{"formula": "Pu3Br3F5", "sg": "P-62m", "xc": "r2SCAN+rVV10", "theoretical band gap including spin-orbit coupling [eV]": 0.00}
{"formula": "CaPt2Zn5", "sg": "Immm", "xc": "DFT-r2SCAN", "theoretical band gap including spin-orbit coupling [eV]": 0.00}
{"formula": "Ba3Bi2ZnO9", "sg": "P-3m1", "xc": "DFT-HSE06", "theoretical band gap including spin-orbit coupling [eV]": 0.00}
{"formula": "Zn4InAs3", "sg": "R-3m", "xc": "DFT-HSE06", "theoretical band gap including spin-orbit coupling [eV]": 0.00}
{"formula": "Ag15CuBe8Ge8O32", "sg": "C2", "xc": "DFT-HSE06", "theoretical band gap including spin-orbit coupling [eV]": 1.46, "mass density [g/cm3]": 6.26}
{"formula": "ZnGe0.25Si0.75As2", "sg": "I-42d", "case": "random alloy", "xc": "DFT-HSE06", "theoretical band gap including spin-orbit coupling [eV]": 1.70}
{"formula": "Y4Sb3As", "sg": "Cmmm", "xc": "r2SCAN+rVV10", "theoretical band gap including spin-orbit coupling [eV]": 0.00}
{"formula": "Lu2Ta2O7", "sg": "Fd-3m", "xc": "DFT-HSE06", "theoretical band gap including spin-orbit coupling [eV]": 0.00}
{"formula": "Y2Ni3PtP4", "sg": "P-4m2", "xc": "DFT-HSE06", "theoretical band gap including spin-orbit coupling [eV]": 0.00}
{"formula": "Co21Sn2B6", "sg": "Fm-3m", "xc": "DFT-r2SCAN", "theoretical band gap including spin-orbit coupling [eV]": 0.00}
{"formula": "PdIn6Sb2", "sg": "P-62m", "xc": "DFT-HSE06", "theoretical band gap including spin-orbit coupling [eV]": 0.00}
{"formula": "BiSn4V15O48", "sg": "P1", "xc": "DFT-HSE06", "theoretical band gap including spin-orbit coupling [eV]": 3.12}
{"formula": "FrPtP", "sg": "P21/c", "xc": "DFT-HSE06", "theoretical band gap including spin-orbit coupling [eV]": 0.00}
{"formula": "SrZnO2 (strontium zincate)", "sg": "Pnma", "case": "temperature: 300, carriers: electrons, doping: 19", "xc": "r2SCAN's bands with HSE06's correction to the gap (with spin-orbit coupling)", "theoretical band gap including spin-orbit coupling [eV]": 3.89, "measured": "SrZnO2 (Pnma): band gap 3.95 eV (nanostructure, optical absorption edge)"}
{"formula": "RuSbTe", "sg": "Pmn21", "xc": "DFT-HSE06", "theoretical band gap including spin-orbit coupling [eV]": 0.00, "measured": "RuSbTe (P21/c): band gap 0.5 eV"}
{"formula": "Mg2Ge0.943C0.057", "sg": "Fm-3m", "case": "random substitutional alloy", "xc": "DFT-HSE06", "theoretical band gap including spin-orbit coupling [eV]": 0.46, "theoretical bandgap bowing coefficient b [eV]": 0.80}
{"formula": "Ba2Pt2Al", "sg": "C2/c", "xc": "DFT-r2SCAN", "theoretical band gap including spin-orbit coupling [eV]": 0.00}
{"formula": "SrScSn", "sg": "P4/nmm", "xc": "DFT-r2SCAN", "theoretical band gap including spin-orbit coupling [eV]": 0.00}
{"formula": "YbFe2", "sg": "P63/mmc", "xc": "DFT-r2SCAN", "theoretical band gap including spin-orbit coupling [eV]": 0.00}
{"formula": "Ag7CuGe4Se4S8", "sg": "P1", "xc": "r2SCANh", "theoretical band gap including spin-orbit coupling [eV]": 1.39, "mass density [g/cm3]": 5.07, "decomposition energy ΔEd (compound minus competing phases) [meV per atom]": 15}
{"formula": "MoRhIr2", "sg": "Ama2", "xc": "DFT-r2SCAN", "theoretical band gap including spin-orbit coupling [eV]": 0.00}
{"formula": "Ag2PdSn", "sg": "F-43m", "xc": "DFT-r2SCAN", "theoretical band gap including spin-orbit coupling [eV]": 0.00}
{"formula": "AgCuSnTe3", "sg": "P21/m", "xc": "DFT-HSE06", "theoretical band gap including spin-orbit coupling [eV]": 0.00}
{"formula": "PtCuAg2", "sg": "R3m", "xc": "DFT-r2SCAN", "theoretical band gap including spin-orbit coupling [eV]": 0.00}
{"formula": "NiPd8Au2", "sg": "P-1", "xc": "DFT-r2SCAN", "theoretical band gap including spin-orbit coupling [eV]": 0.00}
{"formula": "La3AuGa2", "sg": "P4/mmm", "xc": "DFT-r2SCAN", "theoretical band gap including spin-orbit coupling [eV]": 0.00}
{"formula": "V3WMo", "sg": "C2/m", "xc": "DFT-r2SCAN", "theoretical band gap including spin-orbit coupling [eV]": 0.00}
{"formula": "Tl2Ra3O6", "sg": "I4/mmm", "xc": "DFT-HSE06", "theoretical band gap including spin-orbit coupling [eV]": 0.00}
{"formula": "LaBiS", "sg": "I4/mmm", "xc": "DFT-HSE06", "theoretical band gap including spin-orbit coupling [eV]": 0.00}
{"formula": "Hf2RhGa3", "sg": "Cm", "xc": "DFT-r2SCAN", "theoretical band gap including spin-orbit coupling [eV]": 0.00}
{"formula": "CmHPo", "sg": "P-6m2", "xc": "DFT-r2SCAN", "theoretical band gap including spin-orbit coupling [eV]": 1.06}
{"formula": "SnSe", "sg": "P63/mmc", "xc": "DFT-HSE06", "theoretical band gap including spin-orbit coupling [eV]": 0.00, "measured": "SnSe (orthorhombic (GeS-type, Pnma)): band gap 0.89 eV (single crystal, 300 K, optical absorption)"}